r2SCAN+D3(BJ) run on C10H2Br2O2S2 in C2/c finished: volume = 14.5 Å³/atom; vs experiment: volume 14.72 Å³/atom (100 K, diffraction)
r2SCAN+U run on BaFe(AsO4)2 in C2 finished: volume = 14.1 Å³/atom
DFT-r2SCAN run on CaAl2Te4 in P4/nbm, biaxially strained by -1% in the (001) plane finished: volume = 31.5 Å³/atom
r2SCAN+D4 run on Y4N3 in R-3m, no spin finished: volume = 17.3 Å³/atom
r2SCAN+rVV10 run on SrCa2SnS4 in P2/m finished: volume = 24.5 Å³/atom
DFT-r2SCAN run on CsBe4As3 in P4/mmm finished: volume = 18.9 Å³/atom
DFT-r2SCAN run on CaRh2GaSn in P4/nmm finished: volume = 19.6 Å³/atom
DFT-r2SCAN run on InMnGaF6 in P312, biaxially strained by -1.5% in the (0001) plane finished: volume = 16.3 Å³/atom
DFT-r2SCAN run on Ce4Ir3 in I-43d finished: volume = 24.0 Å³/atom
DFT-r2SCAN run on Co4RhIr in Immm finished: volume = 12.2 Å³/atom
DFT-r2SCAN run on V2Pt9Ag in P4/mmm finished: volume = 15.0 Å³/atom
SOGGA11 run on TaCu3Al2 in P6_3/mmc finished: volume = 14.6 Å³/atom
r2SCAN+rVV10 run on Na2CaMgSb2 in Pmc2_1 finished: volume = 27.6 Å³/atom
DFT-r2SCAN run on La2MgAg4In3 in P-4m2 finished: volume = 24.4 Å³/atom
r2SCAN+U run on Li4CoCr3O8 in P2/m finished: volume = 8.5 Å³/atom
DFT-r2SCAN run on Co2GaSe4 in Fd-3m finished: volume = 19.0 Å³/atom
SevenNet-0 (machine-learned potential) run on AlB2-type CrB2 in P6/mmm finished: volume = 7.7 Å³/atom; vs experiment: volume 7.82 Å³/atom (diffraction)
r2SCAN+rVV10 run on Na2SnGeI3Br3 in P21/m finished: volume = 33.2 Å³/atom
r2SCAN+U run on Ga3VO6 in P-1 finished: volume = 10.7 Å³/atom
SevenNet-l3i5 (machine-learned potential) run on Sr6Bi3IBr2 in C2/m finished: volume = 38.4 Å³/atom
DFT-r2SCAN run on Zr2Co in Pnma finished: volume = 18.6 Å³/atom; vs experiment: Zr2Co (I4/mcm): volume 18.62 Å³/atom (diffraction)
rev-vdW-DF2 run on GaSiTe3 in C2/m finished: volume = 29.4 Å³/atom
DFT-PBEsol run on ordered HgS0.5Se0.5 in Pmc2_1 finished: volume = 27.1 Å³/atom
HISS run on ordered Mg0.2Cd0.4Hg0.4Se in I-4m2 finished: volume = 28.1 Å³/atom